Simulation summary

Yb2FeS4 (Fd-3m) (at 300 K) was studied in r²SCAN (remark: metallic, and in good metals electrons carry most of the heat; the lattice part leaves out scattering by electrons, so may be too high), where its lattice thermal conductivity equals 6.9 W/(m K), its isotopically pure lattice thermal conductivity equals 7.0 W/(m K), its lattice thermal conductivity in 100 nm grains equals 3.0 W/(m K), its lattice thermal diffusivity equals 4.1 mm²/s, its isochoric heat capacity equals 1.69 MJ/(m³ K) and its heat capacity weighted anharmonic linewidth percent of frequency equals 1.2.
A pair made of an Al vacancy and Cl at the O position in alpha-aluminum oxide (R-3c, No. 167) was studied in HSE (remark: Cl_O–v_Al can rearrange into a lower defect; v_Al can rearrange into a lower defect), where its binding energy (positive if they attract) (Cl_O(+1) + v_Al(0) → Cl_O–v_Al(+1)) equals 2.95 eV, its binding energy (positive if they attract) (Cl_O(+1) + v_Al(-1) → Cl_O–v_Al(0)) equals 3.16 eV, its binding energy (positive if they attract) (Cl_O(+1) + v_Al(-2) → Cl_O–v_Al(-1)) equals 3.10 eV and its binding energy (positive if they attract) (Cl_O(+1) + v_Al(-3) → Cl_O–v_Al(-2)) equals 2.92 eV.
Electron transport in YScWO6 (P-31c, No. 163) was studied in r2SCAN + spin-orbit coupling, where its Seebeck coefficient at 900 K (doping 1e+18 per cm³) equals -825 μV/K, its Seebeck coefficient at 900 K (doping 1e+19 per cm³) equals -627 μV/K, its Seebeck coefficient at 900 K (doping 1e+20 per cm³) equals -429 μV/K and its Seebeck coefficient at 900 K (doping 1e+21 per cm³) equals -231 μV/K.
Within r²SCAN, PdCu2Au2 (Cmc21, No. 36) is found to have a plasma frequency of 6.12 eV, a rms Fermi velocity of 8.17 ×10⁵ m/s, a resistivity times mean free path of 11.2 ×10⁻¹⁶ Ω m², a lowest plasma frequency of 5.87 eV, a highest plasma frequency of 6.55 eV and a resistivity times mean free path along best axis of 10.3 ×10⁻¹⁶ Ω m².
Within r2SCAN+rVV10, Pb(111) on PbWO4(101) (scheelite structure) is found to have a spacing of 2.87 Å.
CdPaCl6 (R-3, No. 148) was studied in r2SCAN+rVV10, where its magnetisation equals 0.054 T.
Within PBEsol + spin-orbit coupling, La2Au3GaAl4 (P-4m2, No. 115) is found to have a phonon energy below which half of the resistivity at 77 K lies of 9.3 meV.
Within r²SCAN, a (10-2)-oriented NdTa3O9 surface (P21/m, No. 11) is found to have a surface energy of 0.89 J/m².
Within r²SCAN, D03 TaW3 is found to have an energy of formation of -0.09 eV per atom.
K2BC3N3 (Fdd2, No. 43) was studied in HSE, where its computed least direct gap equals 3.44 eV and its computed band gap with spin-orbit coupling equals 3.44 eV.
Within r2SCAN+rVV10, C10H8CoN2O6V2 (P-1, No. 2) is found to have a distance to the next valence band of its spin of 0.07 eV.
EuAg2Si2 (I4/mmm) was studied in r²SCAN, where its field gradient Vzz (Eu) equals 4.98 ×10²¹ V/m², its field gradient's asymmetry (Eu) equals 0.10, its quadrupole coupling size (Eu) equals 109 MHz, its highest NQR line (Eu) equals 32.6 MHz, its field gradient Vzz (Ag) equals -2.41 ×10²¹ V/m² and its field gradient's asymmetry (Ag) equals 0.01.
Within r2SCAN+rVV10, InSiTe (R-3m, No. 166) is found to have a distance to the next valence band of 0.42 eV.
Within r2SCAN+U, V2OF5 (P1, No. 1) is found to have an other spins edge below the valence band top of 2.76 eV and an other spins edge above the conduction band bottom of 1.08 eV.
α-cristobalite germania (-1.5% isotropic strain within the (100) plane) was studied in r²SCAN, where its lowest optical phonon at the zone centre (negative if imaginary) equals 72.81 cm⁻¹, its mean electronic relative permittivity equals 2.819 and its long-wavelength refractive index (mean over directions) equals 1.679. Experimentally, unstrained GeO2 (P42/mnm) has an electronic permittivity of 4.1 (in the basal plane). Experimentally, unstrained GeO2 (quartz, P3121) has a refractive index of 1.735.
La2CeAu2Zn2Si4 (Immm, No. 71) was studied in r²SCAN, where its volume equals 20.9 Å³ per atom.